Simulation summary

- Mg2CoIn (space group Cmcm): r²SCAN computed band gap 0.00 eV
- lanthanum yttrium platinum oxide (La2Y2Pt2O) (space group I4/mmm, tetragonal): HSE06 computed band gap 0.00 eV
- W4SiC2P (space group P-6m2, hexagonal), same cell size and shape as Nb4SiC2P: PBEsol computed band gap 0.00 eV
- Na2GeBr2Cl2 (space group Cmmm, orthorhombic), uniaxially strained by +2% along [010]: PBE0 computed band gap 4.38 eV
- ordered Hg0.8Mg0.2Se0.4Te0.6 (space group R3m, rhombohedral): HSE06 computed band gap 0.00 eV
- CaNi2GeSi (space group I4mm, tetragonal): r²SCAN computed band gap 0.00 eV
- ordered Zn0.5Hg0.5S (space group Pmn21, orthorhombic): HSE06 computed band gap 1.51 eV
- Mg6Ir2Rh, (0001) film, about 8 Å thick (on the ordered crystal's own axes), with Hg for the outermost Mg: PBEsol+DMFT computed band gap 0.00 eV
- MgAlB4 (space group P6/mmm), (11-20) surface, 9.1 Å film: PBEsol computed band gap 0.00 eV [experiment: bulk MgAlB4 (phase not stated): band gap 0 eV (a metal, no gap)]
- ordered BaLaAgSe0.5S2.5 (space group Cm, monoclinic): DD-r2SCANH+SOC computed band gap 2.55 eV
- Hf2ZnIn intermetallic, slab cut parallel to the (110) plane, ≈8-Å-thick layer: LDA computed band gap 0.00 eV
- ordered Sc3.5In1.5N (space group Cmmm, orthorhombic): HSE06 computed band gap 0.00 eV
- magnesium zinc oxide (MgZn2O3) (space group I-4m2, tetragonal), under 2 GPa pressure: DD-RSH-CAM computed band gap 4.75 eV [experiment: MgZn2O3 (alloy, P63mc): band gap 3.99 eV (film, optical transmission)]
- sodium manganese rhodium oxide (Na3MnRh3O8) (space group R-3m, rhombohedral): HSE06 computed band gap 2.47 eV
- Y3Ir2Cu intermetallic (space group P4/mmm, tetragonal): LDA computed band gap 0.00 eV
- LuVO4 (space group P4/nbm): HSE06 computed band gap 3.66 eV [experiment: LuVO4 (I41/amd): band gap 3.76 eV (optical absorption)]